Simulation summary

* TlTa2Se4 (P-3m1): DFT-r2SCAN computed band gap 0.0 eV
* rhombohedral Al4C3 (R-3m), at 10 GPa: PET-OMAD-S (machine-learned potential) volume per atom 11 Å³ per atom [experiment: Al4C3 (R-3m) at ambient pressure: volume 11.42 Å³/atom (diffraction)]
* La2Cu2I (P-6m2): r2SCAN+rVV10, from the Fermi surface mean plasma frequency 2.62 eV
* ordered InP₀.₇₅As₀.₂₅ (I4̄2m, no. 121): revTPSS CBM effective mass 0.04 m0
* Ca5B3C3N3 (R3m): r2SCAN+rVV10 enthalpy of formation -0.6 eV atom⁻¹
* ordered NiS₀.₅Te₀.₅ (R3m, no. 160), two-dimensional structure, 4-layer: PBE+D3(BJ) cleaving energy 0.8 J/m²
* K₂MgBeF₆ (Fm3̄m, no. 225): DFT-PBE computed band gap 7.3 eV
* BiSbCl6 (R3): HSE06+D3 volume per atom 31 Å³ per atom